Simulation summary

Calculations on Pt2Cu3Ga [Pmm2] with r²SCAN yield a volume-specific absorption cross-section σ_abs/V of a small sphere in H₂O (400–700 nm) of 19 μm²/μm³ and a volume-specific absorption cross-section σ_abs/V of a small sphere in H₂O (700–1350 nm) of 5.1 μm²/μm³.
Calculations on Mg7In3 [C2/m] with r²SCAN yield a reflectance at 450 nm of 84 %, a reflectance at 550 nm of 86 %, a reflectance at 633 nm of 85 % and a reflectance at 650 nm of 85 %.
With r²SCAN, we obtain for Fe on the In site (site 2 of 3) in In3P2As [P-4m2] (1-in-24 replacement) an a of 4.212 angstrom, a cell parameter along the c axis of 17.82 angstrom, a doped-site bond distance d_avg, averaged over the 4 nearest neighbours of 2.416 angstrom and a relative change in volume per atom of -1.066 %.
With r²SCAN, we obtain for Be3ZnS2Se2 [R3m] (-4.5% biaxial strain in the (0001) plane) an ε_s of 7.7.
With r²SCAN, we obtain for Ca2ZnGa2 [C2/m] a real part of the dielectric constant at a wavelength of 633 nm of -4.6 and an ε_2 at 633 nm of 18.
With HSE, we obtain for the (1 1 1) CuCdVO4 surface [Cmcm] (top layer half a layer of Cd, then O, from the bulk band edges) a surface ionization energy of 5.72 eV.
Calculations on Ag3Cd4 [Immm] with r²SCAN yield an ε″ (interband, 3 eV) of 8.0 and an ε″ (interband, 5 eV) of 1.7.
With PET-OMat-S (machine-learned potential), we obtain for ordered HgS0.75Se0.25 [Pmn21] a bulk modulus K of 47 GPa.
Calculations on Ti3MnPd12 [P4/mmm] with r²SCAN yield a Mn local moment of 4.24 μB.
Calculations on ordered SrS0.5Se0.5 [R-3m] with GGA-PBEsol (remark: without LO-TO splitting) yield a highest phonon wavenumber at q = 0 (without LO–TO splitting) of 208 cm-1.
With r²SCAN, we obtain for SrAg2ZnF8 [P-1] a main component V_zz of the EFG tensor at Zn of 4.17 ×10²¹ V/m², a η_Q(Zn) of 0.86, a magnitude of e²qQ/h at the Zn site of 12.3 MHz and a highest zero-field quadrupole resonance frequency of the Zn nuclei of 3.33 MHz.
With HSE, we obtain for CsCd4As3 [P4/mmm] a magnetic moment per atom of 0.00 μB/atom.
Calculations on the (1 0 1) Hf4AlSi surface [I422] with r²SCAN+rVV10 yield a γ_surf of 2.37 J/m².
With r²SCAN, we obtain for KAg4F7 [Cm] a distance to the convex hull of 6 meV/atom, an E_coh of 3.11 eV/atom and a density of 5.64 g/cm³.
Calculations on Ni15Al4Ge [P4/mmm] with r²SCAN yield a μ_0M of 0.21 T and a spin polarization ratio at the Fermi level of -64 %.
With DD-RSH-CAM, we obtain for O vacancy in AlAsO4 [P3121] (site 6c at 0.11 0.7 0.28) (remark: further charges may be stable) a (0/2+) defect level above the top of the valence band of 4.17 eV and a (0/2+) defect level below the bottom of the conduction band of 5.11 eV.
With r²SCAN, we obtain for Li2CeF6 [P-31m] an average Bader volume of Li of 2.8 Å³, an average Bader volume of Ce of 15.5 Å³ and an average Bader volume of F of 14.3 Å³.
Calculations on Ba2OsO5(OH) [Cm] with r²SCAN yield an absolute local spin moment on Os including SOC of 0.33 μB.
With r²SCAN, we obtain for Sc4Al3Si [Pmm2] a bulk modulus K of 80 GPa.
When LuNi2B2C (I4/mmm) is measured, the C33 is 306.8 GPa (77 K, ultrasonic phase method), the C44 is 59.7 GPa (77 K, ultrasonic phase method) and the C66 is 157.1 GPa (77 K, ultrasonic phase method). Calculations on lutetium nickel borocarbide [I4/mmm] with revPBE+D3 yield a C33 of 328 GPa, a C44 of 59.0 GPa and a C66 of 161 GPa.
Calculations on LiGeP [P3m1] with vdW-DF3-opt1 yield a CBM effective mass of 0.37 mₑ.
Calculations on Fr3InS3 [C2/m] with r²SCAN+rVV10 yield a distance to the convex hull of 0.0 meV/atom, a density of 5.46 g/cm³ and a formation energy per atom including spin-orbit coupling of -1.261 eV/atom.
With r²SCAN, we obtain for In3GaS4Te2 [Cm] an a of 13.72 angstrom, a unit cell dimension b of 4.024 angstrom and a cell parameter along the c axis of 11.91 angstrom.
Calculations on CaScZn4 [F-43m] with r²SCAN yield an average partial charge on calcium by Bader partitioning of 1.28 e, an average partial charge on scandium by Bader partitioning of 1.40 e and an average partial charge on zinc by Bader partitioning of -0.67 e.